formula & symmetry & theory & result & expt. \\
\hline
Sc3Ti & P63/mmc & DFT (r2SCAN) & maximum local spin magnetic moment μ$_{spin}$ within a sphere 1.39 Bohr magnetons & - \\
orthorhombic barium manganese fluoride (BaMnF$_4$) & Cmc2$_1$ & r2SCAN+U & maximum local spin magnetic moment μ$_{spin}$ within a sphere 4.20 Bohr magnetons; energy of the lowest competing magnetic order relative to the lowest altermagnetic order -9.7 meV per magnetic atom & ordered moment 4.8 μB (for Mn, neutron diffraction) \\
monoclinic Co$_2$NaKCl$_6$ & C2/c & r2SCAN+U+rVV10 & maximum local spin magnetic moment μ$_{spin}$ within a sphere 2.57 Bohr magnetons; average spin splitting within 1 eV below the valence band maximum 0.025 eV; average spin splitting in the lowest 1 eV of unoccupied states 0.006 eV & - \\
hexagonal Zn$_3$Co$_2$Ti$_3$ & P$\bar{6}$2m & DFT (r2SCAN) & maximum local spin magnetic moment μ$_{spin}$ within a sphere 0.72 Bohr magnetons; average spin splitting within 1 eV below the valence band maximum 0.014 eV; average spin splitting in the lowest 1 eV of unoccupied states 0.008 eV; maximum spin polarisation of the current 0.0 %; energy of the lowest competing magnetic order relative to the lowest altermagnetic order 2.6 meV per magnetic atom & - \\
Li3Fe(CO3)(PO4) & P21/m & r2SCAN+U & maximum local spin magnetic moment μ$_{spin}$ within a sphere 3.41 Bohr magnetons & - \\
orthorhombic CrGeON & Pmc2$_1$ & DFT (r2SCAN) & maximum local spin magnetic moment μ$_{spin}$ within a sphere 3.14 Bohr magnetons; energy of the lowest competing magnetic order relative to the lowest altermagnetic order -232 meV per magnetic atom & - \\
hexagonal Fe$_3$WSc$_2$ & P6$_3$/mmc & DFT (r2SCAN) & maximum local spin magnetic moment μ$_{spin}$ within a sphere 2.27 Bohr magnetons & - \\
orthorhombic CoHf & Immm & DFT (r2SCAN) & maximum local spin magnetic moment μ$_{spin}$ within a sphere 1.11 Bohr magnetons & - \\
orthorhombic RhFe$_8$S$_8$ & Fmmm & DFT (r2SCAN) & maximum local spin magnetic moment μ$_{spin}$ within a sphere 2.97 Bohr magnetons; energy of the lowest competing magnetic order relative to the lowest altermagnetic order -107 meV per magnetic atom & - \\
trigonal CeLaGeCl$_2$ & P3m1 & r2SCAN+rVV10 & maximum local spin magnetic moment μ$_{spin}$ within a sphere 1.03 Bohr magnetons & - \\
monoclinic GdNO$_5$H$_2$ & P2$_1$ & r2SCAN+rVV10 & maximum local spin magnetic moment μ$_{spin}$ within a sphere 6.89 Bohr magnetons; energy of the lowest competing magnetic order relative to the lowest altermagnetic order -0.4 meV per magnetic atom & - \\
tetragonal Al$_2$WV$_5$ & P$\bar{4}$m2 & DFT (r2SCAN) & maximum local spin magnetic moment μ$_{spin}$ within a sphere 0.71 Bohr magnetons & - \\
monoclinic RuCuBi$_2$O$_6$ & P2$_1$/c & r2SCAN+U & maximum local spin magnetic moment μ$_{spin}$ within a sphere 1.39 Bohr magnetons; average spin splitting within 1 eV below the valence band maximum 0.041 eV; average spin splitting in the lowest 1 eV of unoccupied states 0.030 eV; energy of the lowest competing magnetic order relative to the lowest altermagnetic order 11 meV per magnetic atom & - \\
tetragonal InPd$_9$Cr$_2$ & P4/mmm & DFT (r2SCAN) & maximum local spin magnetic moment μ$_{spin}$ within a sphere 3.40 Bohr magnetons & - \\
tetragonal Pt$_6$RhV & P4/mmm & DFT (r2SCAN) & maximum local spin magnetic moment μ$_{spin}$ within a sphere 1.42 Bohr magnetons & - \\
PbNi(SeO3)2 & Pnma & r2SCAN+U & maximum local spin magnetic moment μ$_{spin}$ within a sphere 1.71 Bohr magnetons; average spin splitting within 1 eV below the valence band maximum 0.011 eV; average spin splitting in the lowest 1 eV of unoccupied states 0.012 eV; energy of the lowest competing magnetic order relative to the lowest altermagnetic order 0.6 meV per magnetic atom & - \\
monoclinic Al$_9$Mn$_2$ & P2$_1$/c & DFT (r2SCAN) & maximum local spin magnetic moment μ$_{spin}$ within a sphere 2.04 Bohr magnetons; average spin splitting within 1 eV below the valence band maximum 0.065 eV; average spin splitting in the lowest 1 eV of unoccupied states 0.075 eV; maximum spin polarisation of the current 39 %; energy of the lowest competing magnetic order relative to the lowest altermagnetic order 10 meV per magnetic atom & - \\
tetragonal MnCdMgCl$_6$ & P4$_2$nm & r2SCAN+U & maximum local spin magnetic moment μ$_{spin}$ within a sphere 4.50 Bohr magnetons; energy of the lowest competing magnetic order relative to the lowest altermagnetic order -0.7 meV per magnetic atom & - \\
monoclinic Cr$_3$NaS$_5$ & C2/m & DFT (r2SCAN) & maximum local spin magnetic moment μ$_{spin}$ within a sphere 2.76 Bohr magnetons & - \\
tetragonal AgMgSc$_2$ & P4mm & DFT (r2SCAN) & maximum local spin magnetic moment μ$_{spin}$ within a sphere 0.49 Bohr magnetons & - \\
Sc3Zr3In & P63/m & DFT (r2SCAN) & maximum local spin magnetic moment μ$_{spin}$ within a sphere 0.27 Bohr magnetons & - \\
monoclinic Rh$_3$FeSb$_8$ & P2/m & DFT (r2SCAN) & maximum local spin magnetic moment μ$_{spin}$ within a sphere 2.08 Bohr magnetons & - \\
hexagonal CoTiGe & P$\bar{6}$2m & DFT (r2SCAN) & maximum local spin magnetic moment μ$_{spin}$ within a sphere 1.09 Bohr magnetons; average spin splitting within 1 eV below the valence band maximum 0.004 eV; average spin splitting in the lowest 1 eV of unoccupied states 0.007 eV; maximum spin polarisation of the current 0.0 %; energy of the lowest competing magnetic order relative to the lowest altermagnetic order 3.0 meV per magnetic atom & - \\
monoclinic Pu$_2$NpRb$_3$Te$_6$ & C2/m & r2SCAN+rVV10 & maximum local spin magnetic moment μ$_{spin}$ within a sphere 4.99 Bohr magnetons & - \\
La2NiScO6 & P21/c & r2SCAN+U & maximum local spin magnetic moment μ$_{spin}$ within a sphere 0.98 Bohr magnetons; energy of the lowest competing magnetic order relative to the lowest altermagnetic order -2.0 meV per magnetic atom & - \\
Cs3La2PaSe6 & C2/m & r2SCAN+rVV10 & maximum local spin magnetic moment μ$_{spin}$ within a sphere 1.23 Bohr magnetons & - \\
tetragonal NiCoYP$_2$ & I$\bar{4}$m2 & DFT (r2SCAN) & maximum local spin magnetic moment μ$_{spin}$ within a sphere 1.09 Bohr magnetons & - \\
monoclinic Sn$_2$NiTi$_5$ & Pm & DFT (r2SCAN) & maximum local spin magnetic moment μ$_{spin}$ within a sphere 0.82 Bohr magnetons & - \\
orthorhombic PtCuCaO$_4$ & Imma & r2SCAN+U & maximum local spin magnetic moment μ$_{spin}$ within a sphere 0.67 Bohr magnetons; energy of the lowest competing magnetic order relative to the lowest altermagnetic order -8.4 meV per magnetic atom & - \\
tetragonal Mo$_2$MnCaO$_8$ & I$\bar{4}$m2 & r2SCAN+U & maximum local spin magnetic moment μ$_{spin}$ within a sphere 4.36 Bohr magnetons & - \\
triclinic Co(C$_2$H$_8$N$_2$)(C$_2$O$_4$) & P$\bar{1}$ & r2SCAN+rVV10 & maximum local spin magnetic moment μ$_{spin}$ within a sphere 2.58 Bohr magnetons & - \\
orthorhombic Sn$_2$MnS$_3$ & Pnma & r2SCAN+rVV10 & maximum local spin magnetic moment μ$_{spin}$ within a sphere 4.07 Bohr magnetons; energy of the lowest competing magnetic order relative to the lowest altermagnetic order -61 meV per magnetic atom & - \\